Computed values

Calculations on PdSn₄ intermetallic [Ccce] (+1% isotropic strain within the (001) plane) with PET-OMAD-S (machine-learned potential) yield a volume per atom of 23.7 A^3/atom. As measured, unstrained PdSn4 (Ccce) has a volume of 23.55 Å³/atom (diffraction).
With r2SCAN, we obtain for Cu12Sb3AsS16 [Amm2] a modulus of rigidity of 31.1 GPa, a Young's modulus (Y) of 82.4 GPa, a Poisson's ratio (μ) of 0.32, a volumetric mass density of 4.67 g/cc, a bulk modulus (K) of 77.7 GPa and an elastic anisotropy index Aᵁ of 0.81.
With r2SCAN, we obtain for the copper zinc tin oxide CuZnSnO₄ [Imma] (remark: without LO-TO splitting) an ω_max(Γ) of 659 cm^-1.
Calculations on the ZnSeTe (Te content 93.75%)/InGaAs (In content 75%) heterojunction on a (110) In₀.₇₅Ga₀.₂₅As substrate with HSE06 + SOC (remark: this method failed a lab check: barrier for electrons) yield a conduction band offset of In₀.₇₅Ga₀.₂₅As with respect to ZnSe₀.₀₆₂₅Te₀.₉₃₇₅ of -1.464 eV.
With r2SCAN+rVV10, we obtain for a monoclinic YTaO₄(001)/orthorhombic AlGaN₂(100) [wurtzite (11-20)] stack an interface separation energy of 3.20 J m-2, a shortest interfacial contact distance of 1.78 Å and a potential step due to the interface dipole of 0.663 eV.
Calculations on Ba₂MgAg₇ intermetallic [P4̄m2] with r2SCAN yield a plasma energy ħω_p of 4.38 eV, a Fermi-surface rms average of vF of 6.80 ×10⁵ m/s, a λ × ρ0 of 18.9 ×10⁻¹⁶ Ω m², a lowest Drude plasma frequency of 3.97 eV, a max. plasma freq. of 4.57 eV and a best-axis ρλ of 17.5 ×10⁻¹⁶ Ω m².
Calculations on NaEu2AlP3 [C2/m] with r2SCAN yield a Eu 5d orbital occupancy per atom of 1.5, a Eu 4f orbital occupancy per atom of 6.9, a centroid of the occupied Eu 4f PDOS (EF = 0) of -0.29 eV, an Al 3p orbital occupancy per atom of 1.8, a P 3p orbital occupancy per atom of 4.0 and a centroid of the occupied P 3p PDOS (EF = 0) of -3.07 eV.
With r2SCAN+rVV10, we obtain for C₂H₈Br₃CdN [P2₁/c] a C 2p orbital occupancy per atom of 3.1, a centre of gravity of the occupied C 2p states with respect to the top of the valence band of -4.78 eV, a Br 4p orbital occupancy per atom of 5.7 and a centre of gravity of the occupied Br 4p states with respect to the top of the valence band of -1.04 eV.